Simulation summary

Formula & Space group & Case & lab value & Functional & Volume [Å³/atom] \\
\hline
Ag1 Cl5 Ga1 Na1 & C2/c & - & - & r2SCAN+rVV10 & 26.0 \\
ordered LiI$_{0.25}$Cl$_{0.25}$Br$_{0.5}$ & I-4 & - & - & SevenNet-l3i5 (machine-learned potential) & 26.3 \\
GdTi$_{0.75}$Fe$_{0.25}$O$_{3}$ & Pnma & random solid solution & - & r2SCAN+U & 11.8 \\
Ir7 Si6 Y4 & Im-3m & - & - & r2SCAN & 16.6 \\
Au1 Rh1 Sn4 & Pbam & - & - & r2SCAN & 22.4 \\
Au1 Lu2 Mg3 Pd2 Y1 & Amm2 & - & - & PBEsol & 20.8 \\
Pt2AgGa2 & P-3m1 & - & - & AM05 & 17.0 \\
Co2NiSi2 & R3m & - & - & PBEsol & 10.5 \\
Ga1 S2 & P-1 & - & - & r2SCAN+rVV10 & 22.2 \\
CaMg2P2 & P-3m1 & -2.4% uniaxial strain along [0001] & - & PBEsol+D3(BJ) & 20.3 \\
Sb1 Sc2 Se1 & R-3m & - & - & PET-OMat-S (machine-learned potential) & 23.0 \\
Cs1 In1 Te2 & I-42d & - & Cs1 In1 Te2 (C2/c): volume = 42.56 Å³/atom (293 K, diffraction) & r2SCAN & 44.3 \\
Ca1 Rb2 Se4 Sn2 & C2/m & - & - & r2SCAN+rVV10 & 31.2 \\
Be3 Te4 Zn1 & P-43m & - & - & GFN1-xTB (tight binding) & 23.1 \\
Cu1 Ni2 O4 & Fd-3m & - & - & r2SCAN & 9.5 \\
zinc-blende GeSi & F-43m & - & - & r2SCAN+rVV10 & 21.2 \\